First-principles data

Task: estimate the PET-OMAD-S (machine-learned potential) result for Pb2MgS2Se [P-3m1].
Answer: lowest optical phonon at the zone centre (negative if imaginary) 48.09 cm⁻¹, mean linear thermal expansion coefficient at 300 K 21.12 10⁻⁶/K, thermal expansion coefficient across the c axis at 300 K 21.94 10⁻⁶/K, thermal expansion coefficient along the c axis at 300 K 19.47 10⁻⁶/K, mean Grüneisen parameter at 300 K 2.157 and heat capacity at constant pressure at 300 K 149.94 J/(mol K)

Task: estimate the PBEsol, quasi-harmonic to first order, at constant pressure result for α-ruthenium tetraphosphide (RuP4) [P21/c, no. 14].
Answer: heat capacity at constant pressure at 300 K by PBEsol 101.5 J/(mol K)

Q: What does PBEsol give for cubic magnesium oxide (MgO) [Fm-3m, no. 225] (at 1.5 GPa)?
A: The mean linear thermal expansion coefficient at 300 K is 10.37 10⁻⁶/K, the mean Grüneisen parameter at 300 K is 1.537, the heat capacity at constant pressure at 300 K is 37.60 J/(mol K) and the entropy at 298.15 K is 27.38 J/(mol K).
When MgO (Fm-3m) at ambient pressure is measured, the linear thermal expansion coefficient is 13.5 10⁻⁶/K (approximate), the heat capacity is 37.15 J/(mol K) (single crystal, 298 K, macrocrystal) and the standard entropy is 26.94 J/(mol K) (298.15 K). When MgO (NaCl structure, Fm-3m) at ambient pressure is measured, the Grüneisen parameter is 1.54 (from thermal data).

Q: What does a learned potential, harmonic, on a structure that the potential relaxed and DFT didn't give for D022 Pd3Tl?
A: The ratio of the lowest phonon gap's upper edge to its lower (1 if there is no gap) by a learned potential is 1, the zero-point energy by a learned potential is 23.5 meV per atom and the vibrational entropy at 298 K by a learned potential is 158.0 J/(mol K).

Task: estimate the self-consistent phonons (a learned potential corrected by PBEsol, on DFT's structure as the potential relaxed it when warm) result for Cs2SeCl6 [Fm-3m].
Answer: temperature from which it is stable by SCPH in a potential corrected to PBEsol 0.0 K, static frequency of the softest mode that doubles the cell at 300 K by SCPH in a potential corrected to PBEsol 24 cm⁻¹, static frequency of the lowest optical mode at Γ at 300 K by SCPH in a potential corrected to PBEsol 44 cm⁻¹, lowest static frequency in the superlattice at 300 K by SCPH in a potential corrected to PBEsol 20 cm⁻¹, vibrational entropy at 300 K by SCPH in a potential corrected to PBEsol 394.2 J/(mol K) and vibrational free energy at 300 K by SCPH in a potential corrected to PBEsol -55.5 meV per atom

Q: What does PBEsol give for trigonal SrGaSiH [P3m1, no. 156]?
A: The entropy at 298.15 K is 101.00 J/(mol K).

Task: estimate the PBEsol, quasi-harmonic to first order, at constant pressure, with the electrons' part, if any result for tetragonal KAu2Si2 [I4/mmm, no. 139].
Answer: heat capacity at constant pressure at 300 K by PBEsol 123.5 J/(mol K)

Q: What does PBEsol, harmonic give for tetragonal Na2BaAg2Se3 [P-4m2, no. 115] (element: Ba)?
A: The ratio of the lowest phonon gap's upper edge to its lower (1 if there is no gap) by PBEsol is 1.33, the zero-point energy by PBEsol is 21.9 meV per atom, the vibrational entropy at 298 K by PBEsol is 352.8 J/(mol K), the mean frequency of Ba's vibrations by PBEsol is 56 cm⁻¹ and the mean force constant of Ba by PBEsol is 29 N/m.

Task: estimate the PBEsol, quasi-harmonic to first order, at constant pressure, with the electrons' part, if any result for hexagonal DyZnSn [P63/mmc, no. 194].
Answer: heat capacity at constant pressure at 300 K by PBEsol 73.8 J/(mol K)

Task: estimate the a learned potential, quasi-harmonic to first order, at constant pressure, on a structure that the potential relaxed and DFT didn't result for orthorhombic La2Ir3Ge4 [Cmcm, no. 63].
Answer: heat capacity at constant pressure at 300 K by a learned potential 216.9 J/(mol K)

Q: What does PBE give for body-centered cubic rubidium (Rb) (remark: doubtful)?
A: The mean linear thermal expansion coefficient at 300 K is 73.20 10⁻⁶/K, the mean Grüneisen parameter at 300 K is 1.308, the heat capacity at constant pressure at 300 K is 27.74 J/(mol K) and the entropy at 298.15 K is 75.62 J/(mol K).
In the lab, it shows a linear thermal expansion coefficient of 90 10⁻⁶/K (293 K), a Grüneisen parameter of 1.48 (bcc), a heat capacity of 30.8 J/(mol K) (293 K) and a standard entropy of 76.78 J/(mol K) (298.15 K).

Task: estimate the PBEsol result for rhombohedral germanium telluride (GeTe).
Answer: lowest optical phonon at the zone centre (negative if imaginary) 73.69 cm⁻¹, mean linear thermal expansion coefficient at 300 K 13.55 10⁻⁶/K, thermal expansion coefficient across the c axis at 300 K 16.66 10⁻⁶/K, thermal expansion coefficient along the c axis at 300 K 7.342 10⁻⁶/K, mean Grüneisen parameter at 300 K 1.124 and heat capacity at constant pressure at 300 K 49.44 J/(mol K)
In the lab, GeTe (R3m) shows a linear thermal expansion coefficient of 23 10⁻⁶/K (298 K) and a heat capacity of 12.394 cal/(mol K) (298 K).

Q: What does PET-OMAD-S (machine-learned potential) give for NaCl-type rubidium bromide (RbBr) (at 3 GPa)?
A: The mean linear thermal expansion coefficient at 300 K is 19.22 10⁻⁶/K, the mean Grüneisen parameter at 300 K is 1.394, the heat capacity at constant pressure at 300 K is 50.24 J/(mol K) and the entropy at 298.15 K is 97.86 J/(mol K).
As measured, RbBr (Fm-3m) at ambient pressure has a Grüneisen parameter of 1.37 (298.15 K, thermodynamic), a heat capacity of 53 J/(mol K) (298 K) and a standard entropy of 110 J/(mol K) (298 K). As measured, RbBr (NaCl structure, Fm-3m) at ambient pressure has a linear thermal expansion coefficient of 36.9 10⁻⁶/K (300 K, X-ray).

Q: What does PBEsol, quasi-harmonic to first order, at constant pressure give for RbMgRu4SiAs3 [I4/mmm]?
A: The heat capacity at constant pressure at 300 K by PBEsol is 232 J/(mol K).

Task: estimate the PBEsol+DMFT at 600 K result for YTi6Cl16 [Pnnm].
Answer: magnetic ions' share of the states at the poorer edge of the gap by DMFT, taken as 0 if there is no gap or a wide band sets it 0.0 % and electronic heat capacity coefficient by DMFT 108 mJ/(mol K²)

Q: What does PBE give for tetragonal Na2BrCl [P4/mmm, no. 123]?
A: The mean linear thermal expansion coefficient at 300 K is 45.83 10⁻⁶/K, the mean Grüneisen parameter at 300 K is 1.844, the heat capacity at constant pressure at 300 K is 104.32 J/(mol K) and the entropy at 298.15 K is 166.24 J/(mol K).

Task: estimate the PBEsol result for CdGeN2 [R3m].
Answer: lowest optical phonon at the zone centre (negative if imaginary) 82.78 cm⁻¹, mean linear thermal expansion coefficient at 300 K 5.637 10⁻⁶/K, thermal expansion coefficient across the c axis at 300 K 7.768 10⁻⁶/K, thermal expansion coefficient along the c axis at 300 K 1.376 10⁻⁶/K, mean Grüneisen parameter at 300 K 0.894 and heat capacity at constant pressure at 300 K 78.12 J/(mol K)

Task: estimate the r2SCAN, harmonic result for CaF2 [Fm-3m].
Answer: ratio of the lowest phonon gap's upper edge to its lower (1 if there is no gap) by r2SCAN 1, zero-point energy by r2SCAN 48.2 meV per atom and vibrational entropy at 298 K by r2SCAN 67.8 J/(mol K)
As measured, it has a standard entropy of 68.5 J/(mol K) (298 K).

Task: estimate the PET-OMAD-S (machine-learned potential) result for hexagonal WVN2 [P-6m2, no. 187].
Answer: lowest optical phonon at the zone centre (negative if imaginary) 209.8 cm⁻¹, mean linear thermal expansion coefficient at 300 K 5.254 10⁻⁶/K, thermal expansion coefficient across the c axis at 300 K 4.591 10⁻⁶/K, thermal expansion coefficient along the c axis at 300 K 6.580 10⁻⁶/K, mean Grüneisen parameter at 300 K 1.597 and heat capacity at constant pressure at 300 K 74.80 J/(mol K)

Task: estimate the a learned potential, harmonic, at constant volume, on a structure that the potential relaxed and DFT didn't result for ZrTa4H5 [I-4m2] (element: H).
Answer: harmonic heat capacity at 298 K by a learned potential 130 J/(mol K)

Q: What does PBEsol give for cubic SnPb3Te4 [Pm-3m, no. 221]?
A: The mean linear thermal expansion coefficient at 300 K is 21.48 10⁻⁶/K, the mean Grüneisen parameter at 300 K is 2.408, the heat capacity at constant pressure at 300 K is 206.56 J/(mol K) and the entropy at 298.15 K is 430.08 J/(mol K).

Task: estimate the a learned potential, harmonic, at constant volume, on a structure that the potential relaxed and DFT didn't result for K2BaS2O8 [R-3m].
Answer: harmonic heat capacity at 298 K by a learned potential 224 J/(mol K)

Q: What does PBEsol give for Heusler ScNi2Ga?
A: The lowest optical phonon at the zone centre (negative if imaginary) is 131.2 cm⁻¹, the mean linear thermal expansion coefficient at 300 K is 13.97 10⁻⁶/K, the mean Grüneisen parameter at 300 K is 2.079, the heat capacity at constant pressure at 300 K is 97.88 J/(mol K) and the entropy at 298.15 K is 131.00 J/(mol K).

Task: estimate the PBEsol, harmonic result for trigonal MgZrI4 [P3m1, no. 156].
Answer: ratio of the lowest phonon gap's upper edge to its lower (1 if there is no gap) by PBEsol 1.33, zero-point energy by PBEsol 23.3 meV per atom, vibrational entropy at 298 K by PBEsol 252.6 J/(mol K) and harmonic heat capacity at 298 K by PBEsol 144.0 J/(mol K)